Q: What does r2SCAN + spin-orbit coupling give for BaGeSe$_3$ in P2$_1$/c, no. 14?
A: The valence-band spin splitting is 0.00 meV, the linear-in-k valence-band spin-splitting parameter is 0.00 eV Å, the magnitude of the conduction-band spin splitting is 0.00 meV and the conduction-band spin-splitting coefficient α is 0.00 eV Å.

Task: estimate the r2SCAN+rVV10 result for tungsten oxytetrachloride (WOCl$_4$) in I4, no. 79 (+1% biaxial strain in (001), no Poisson relaxation).
Answer: wavenumber of the lowest-lying optical phonon at the Brillouin zone centre (negative if imaginary) 79.51 cm^-1

Q: What does DFT (r2SCAN) give for α-quartz-type gallium arsenate in P3$_1$21, no. 152?
A: The K$_0$ is 38 GPa.

Q: What does r2SCAN+rVV10 give for a (110) slab of In$_2$SiPo in I$\bar{4}$2d, no. 122?
A: The γ$_{surf}$ is 0.6 J/m².

Task: estimate the r2SCAN+rVV10 result for C2/m CuAl(001) on R-3m Ba3V2O8(01-12).
Answer: shortest interatomic distance across the interface 1.82 Å and dipole potential step across the interface 1.58 eV

Q: What does DFT (r2SCAN) give for Hf$_3$Co$_4$Ge$_2$Si$_2$ in Immm, no. 71?
A: The stiffness matrix element C$_{44}$ is 113 GPa, the stiffness matrix element C$_{55}$ is 113 GPa and the stiffness matrix element C$_{66}$ is 139 GPa.

Q: What does DFT (r2SCAN) give for HfNb3Fe8 in P3m1?
A: The absolute value of the spin moment μ$_S$ at the Hf site (SOC included) is 0.44 Bohr magnetons and the total spin moment M$_{spin}$ with spin–orbit coupling (SOC) is 16.77 μB per formula unit.

Task: estimate the r2SCAN+U result for Sr$_2$FeAmO$_6$ in Fm$\bar{3}$m, no. 225.
Answer: energy above hull (E$_{hull}$) 29 meV/atom, D$_{calc}$ 6.96 g/cc and DFT+SOC formation energy -2.775 eV per atom

Q: What does DFT (r2SCAN) give for V$_3$Nb$_3$Pt$_2$ in Pmm2, no. 25 (same cell size and shape as Ta$_3$Nb$_3$Pt$_2$)?
A: The magnetic moment is 0.5 μB per atom.

Task: estimate the r2SCAN+rVV10 result for TeSe$_3$O in P1, no. 1.
Answer: stiffness matrix element C$_{11}$ 25.4 GPa, stiffness matrix element C$_{12}$ 8.7 GPa, stiffness matrix element C$_{13}$ 8.0 GPa, stiffness matrix element C$_{22}$ 40.0 GPa, stiffness matrix element C$_{23}$ 7.7 GPa and stiffness matrix element C$_{33}$ 24.2 GPa

Q: What does r2SCAN+rVV10 with HSE06 band edges give for the FeSi(100)/Rh$_2$S$_3$(100) heterointerface?
A: The band offset VBM(FeSi) − VBM(Rh$_2$S$_3$) is -0.17 eV and the band offset CBM(FeSi) − CBM(Rh$_2$S$_3$) is 0.14 eV.

Task: estimate the DFT (r2SCAN) result for TbSF in P4/nmm, no. 129.
Answer: mean onsite force constant of the terbium atoms 160 N/m, mean onsite force constant of the sulfur atoms 134 N/m and mean onsite force constant of the fluorine atoms 91 N/m

Measurements on Bi2O3 (P21/c) find a refractive index of 2.45 (at 589 nm).
Q: What does DFT (r2SCAN) give for HPC-bismuth(III) oxide (remark: has imaginary modes)?
A: The high-frequency dielectric constant ε$_∞$ is 7.10, the index of refraction is 2.66, the linear birefringence is 0.021, the sub-bandgap reflectance is 0.206, the electronic part of the polarisability (α$_{el}$) is 12.2 Å³ per formula unit and the highest LO frequency of the IR-active modes is 611 cm^-1.

Task: estimate the hybrid DFT (HSE06) result for Mg$_2$ZrCu$_4$Ge in P4/mmm, no. 123.
Answer: DOS within ~0.2 eV of E$_F$ 0.301 states/eV per atom

Task: estimate the r2SCAN with HSE06 band edges result for interstitial H in SrSiN2 in P21/c (in the growth that favours it most).
Answer: midgap formation energy 1.46 eV

Task: estimate the the study of doping limits (r2SCAN, against HSE06's band edges) result for Ra$_2$AuScO$_4$ in P4/mmm, no. 123.
Answer: CBM energy minus n-type Fermi-level pinning energy 0.333 eV and p-type doping limit above the VBM 0.53 eV

Task: estimate the DFT (r2SCAN) result for Y$_3$Pd$_8$In in R3m, no. 160.
Answer: ⟨q$_{Bader}$⟩(Y) 1.72 e, ⟨q$_{Bader}$⟩(Pd) -0.67 e and ⟨q$_{Bader}$⟩(In) 0.24 e

Task: estimate the r2SCAN with HSE06 band edges result for Sn on Bi's site in NdBi2O4I in P4/mmm.
Answer: 300 K emission peak width (FWHM) for capture of a VBM hole by the -1 charge state 0.49 eV

Task: estimate the DFT (r2SCAN) result for HfZnGa in C2/m, no. 12.
Answer: Re(ε) at 633 nm 7.0 and imaginary relative permittivity (2nk) at 633 nm 18

Q: What does r2SCAN+rVV10 give for Mg2HgCdSe4 in I-42m?
A: The volume is 27 Å^3/atom.

Q: What does DFT (r2SCAN) give for Er$_2$Fe$_{17}$C$_3$ in R$\bar{3}$m, no. 166?
A: The stiffness matrix element C$_{11}$ is 256 GPa, the stiffness matrix element C$_{12}$ is 95.2 GPa, the stiffness matrix element C$_{13}$ is 98.0 GPa, the stiffness matrix element C$_{33}$ is 309 GPa, the stiffness matrix element C$_{44}$ is 77.9 GPa and the stiffness matrix element C$_{14}$ is -0.6 GPa.

Q: What does r2SCAN shifted to the HSE06 gap give for MgP$_2$ in Cmce, no. 64?
A: The theoretical optical absorption onset relative to E$_g$ is 0.56 eV, the energy at which direct absorption first reaches 10 per micrometre is 2.55 eV, the α at 589 nm (direct transitions only) is 4.4 per μm and the ideal PCE at 0.5 μm absorber thickness (direct transitions only) is 20.6 %.

Task: estimate the HSE06 + spin-orbit coupling result for the interface of AlAs$_{1-x}$P$_x$ (x = 0.75) with In$_x$Al$_{1-x}$P (x = 0.3125) on GaAs(001).
Answer: band offset CBM(In$_{0.3125}$Al$_{0.6875}$P) − CBM(AlAs$_{0.25}$P$_{0.75}$) 0.199 eV, band offset VBM(AlAs$_{0.25}$P$_{0.75}$) − VBM(In$_{0.3125}$Al$_{0.6875}$P) 0.018 eV, theoretical bandgap of AlAs$_{0.25}$P$_{0.75}$ 1.870 eV and theoretical bandgap of In$_{0.3125}$Al$_{0.6875}$P 2.087 eV

In experiments on Hg2(CN2)Cl2 (P21/c), the volume is 19.75 Å³/atom (diffraction).
Q: What does DFT (r2SCAN) give for Hg$_2$(CN$_2$)Cl$_2$ in P2$_1$/c, no. 14?
A: The volume is 20 Å^3/atom.

Task: estimate the SevenNet-l3i5+D3(BJ) (machine-learned potential) result for C$_6$H$_6$INO in P2$_1$, no. 4.
Answer: formation enthalpy -0.2 eV per atom

Q: What does DFT (r2SCAN) give for La$_6$Mg$_{22}$Al in Fm$\bar{3}$m, no. 225?
A: The unscreened intraband plasma energy is 2.02 eV, the energy of the lowest plasmon mode is 10.84 eV, the −Re(ε)/Im(ε) at a wavelength of 633 nm is 0.92, the α$_s$ (opaque sample) is 30 %, the daylight transmittance of a 10 nm film is 26 % and the average interband dielectric loss factor ε″ over the 800–2500 nm band is 57.

Q: What does DFT (r2SCAN) give for Gd$_3$InO$_6$ in Cmc2$_1$, no. 36 (evaluated at temperature T = 300 K)?
A: The ω at 50% κ$_{ph}$ accumulation is 46 cm^-1 and the ω at 90% κ$_{ph}$ accumulation is 142 cm^-1.

Q: What does DFT (r2SCAN) give for ZrVO$_4$F in C2/m, no. 12?
A: The mean onsite force constant of the zirconium atoms is 315 N/m, the mean onsite force constant of the vanadium atoms is 809 N/m, the mean onsite force constant of the oxygen atoms is 254 N/m and the mean onsite force constant of the fluorine atoms is 119 N/m.

Task: estimate the r2SCAN0 result for molybdenum digermanide (MoGe$_2$) in P6$_2$22, no. 180 ((0001) plane strained biaxially by -0.75%).
Answer: theoretical lowest direct bandgap 1.608 eV, ΔE vs. the undeformed cell 1.950 meV/atom and avg. in-plane stress (+ = tension) -2.898 GPa

Task: estimate the DFT (r2SCAN) result for RbAcPd$_2$H$_6$ in C2/c, no. 15.
Answer: Rb 4p orbital occupancy per atom 6.0, centroid of the occupied Rb 4p PDOS (E$_{VBM}$ = 0) -11.49 eV, Ac 6d orbital occupancy per atom 1.8, centroid of the occupied Ac 6d PDOS (E$_{VBM}$ = 0) -3.09 eV, Ac 5f orbital occupancy per atom 0.4 and centroid of the occupied Ac 5f PDOS (E$_{VBM}$ = 0) -3.23 eV

Q: What does DFT (r2SCAN) give for La$_4$Co$_5$Ru in P$\bar{1}$, no. 2?
A: The formation enthalpy is -0.1 eV per atom.

Q: What does r2SCAN+U give for SrV$_4$O$_{10}$ in P$\bar{1}$, no. 2?
A: The mean onsite force constant of the strontium atoms is 87 N/m, the mean onsite force constant of the vanadium atoms is 535 N/m and the mean onsite force constant of the oxygen atoms is 239 N/m.